First-principles data

Crystal & Symmetry & experiment & Theory & Remark & Result \\
\hline
La$_4$CuO$_7$ & C2/m, No. 12 & - & r2SCAN shifted to the HSE06 gap & - & refractive index n for 589 nm light polarised at 61° to the c axis 2.00; refractive index for 589 nm light polarised at an angle of 18° to the a-axis 2.08; n (E ∥ b, λ = 589 nm) 2.56 \\
Bi$_{10}$Se$_3$ & R$\bar{3}$m, No. 166 & - & r2SCAN+rVV10 & - & interband contribution to ε$_2$ at 3 eV 17; interband contribution to ε$_2$ at 5 eV 3.9 \\
amorphous silicon boron oxynitride (B/(Si+B) = 0.16, N/(N+O) = 0.21) & - & - & r2SCAN+rVV10 & a learned potential made the glass & ρ 2.285 g/cc; Young's modulus 80.578 GPa; mean coordination of the cations 3.781; mean bond length 1.622 Å; formation energy E$_f$ -2.416 eV atom⁻¹ \\
ScP on ZnO(000-1) & - & - & r2SCAN with HSE06 band edges & this method failed its lab check & Φ$_{Bn}$ 0.80 eV; Φ$_{Bp}$ 1.70 eV \\
Mo$_3$Cd & Pm$\bar{3}$n, No. 223 & - & r²SCAN & - & volume 16.3 A^3/atom \\
Sc$_4$Ru$_2$PdSn & R$\bar{3}$m, No. 166 & - & r²SCAN & - & compression modulus 127 GPa \\
MgHfZrIn$_3$ & I4/mmm, No. 139 & - & HSE & - & density of electronic states g(E) within roughly 0.4 eV on either side of the Fermi level 0.407 states/eV per atom; frequency of the highest optical mode at Γ in the computed cell 223.3 cm^-1 \\
BaZrN$_2$ & P4/nmm, No. 129 & - & AMSET without the carriers' screening of phonons (r2SCAN's bands fitted to HSE06's, with spin-orbit coupling) & - & AMSET-calculated hole mobility μ$_h$ at 600 K 7 cm²/(V s); p-type PF_max (AMSET, 600 K) 13.2 μW/(cm K²); Seebeck coefficient calculated with AMSET at 600 K and a hole concentration of 10¹⁹ cm⁻³ 416 μV K⁻¹; peak p-type ZT at 600 K with an assumed lattice thermal conductivity 0.41; AMSET-calculated p-type mobility at 600 K along the axis with the second-highest mobility 10 cm²/(V s); inverse hole lifetime due to polar phonons in the impurity-free crystal at 600 K 315.4 per ps \\
InS & Pnnm, No. 58 & volume = 23.29 Å³/atom (diffraction) & GGA-PBEsol & doubtful: it relaxed to a cell whose proportions differ from the given one's by over 8% & volume 23.0 A^3/atom \\
Al4GeO8 & P42/nnm & - & HSE & - & calculated electronic band gap 5.79 eV \\
TlHgPS$_4$ & P2$_1$/m, No. 11 & - & r2SCAN+rVV10 & - & electric field gradient V$_{zz}$ at Tl 3.04 ×10²¹ V/m²; electric field gradient V$_{zz}$ at P -1.70 ×10²¹ V/m²; EFG asymmetry (P) 0.10 \\
Ba3Ag4Zn2 & C2/m & - & r²SCAN & - & C$_{46}$ 1.1 GPa \\